crystal & space group & case & observed & method & volume [Å³/atom] \\
\hline
BaIr2Ga5 & Immm & - & - & SevenNet-0 (machine-learned potential) & 20.5 \\
As$_{2}$CsO$_{8}$Ta & C2/m & - & - & r²SCAN & 18.0 \\
Pd$_{4}$Cu & I4/mmm, #139 & - & - & r²SCAN & 14.3 \\
Rh$_{9}$IrZn$_{2}$ & P4/mmm, #123 & - & - & r²SCAN & 13.7 \\
CdCr2TiO6 & R3 & - & - & PBEsol & 10.4 \\
Sc2GaF9 & P-3m1 & -3.6% uniaxial strain along [0001] & - & HSE06 & 15.3 \\
MgLa$_{2}$InN & P4/mmm, #123 & - & - & PBEsol & 23.2 \\
TaNiB$_{2}$ & C2/m, #12 & - & TaNiB2 (Pnma): volume 9.58 Å³/atom (diffraction) & PBEsol & 9.4 \\
zinc-blende ZnS & - & - & volume 19.78 Å³/atom (diffraction) & r²SCAN & 19.6 \\
NbIrAl & P-62m & - & - & r²SCAN & 15.6 \\
Pd$_{2}$SnBi & Pbcm, #57 & - & - & r²SCAN & 21.4 \\
Sn$_{6}$Se$_{2}$Te$_{3}$S & C2, #5 & - & - & PBEsol & 28.2 \\
Sr4Rh2Ag & Cm & - & - & r²SCAN & 31.9 \\
HZn$_{2}$PSe$_{5}$ & P$\bar{1}$, #2 & - & - & PBEsol & 23.5 \\
PtAu & R$\bar{3}$m, #166 & - & - & optB88-vdW & 16.8 \\
ZrRuCoAl & F$\bar{4}$3m, #216 & - & - & r²SCAN & 14.5 \\
PbBr2 & P3m1 & - & PbBr2 (Pnma): volume 30.34 Å³/atom (diffraction) & LDA & 31.5 \\
CoBiSb & Pmn2$_{1}$, #31 & - & - & r²SCAN & 21.5 \\
ErOCl & R-3m & - & - & r²SCAN+rVV10 & 18.5 \\
Chevrel-phase ErMo$_{6}$Se$_{8}$ & - & - & - & r²SCAN & 20.4 \\
LuTaSe$_{4}$ & P2/c, #13 & under uniaxial strain of -3% in the [010] direction & - & r²SCAN & 24.2 \\
CuAlSn$_{2}$O$_{6}$ & R3, #146 & at 4 GPa & - & LDA & 10.4 \\
Y$_{3}$Si$_{2}$N$_{3}$O$_{4}$ & I$\bar{4}$m2, #119 & - & - & PBEsol & 10.4 \\
HfBe$_{5}$ & P6/mmm, #191 & - & - & r²SCAN & 10.1 \\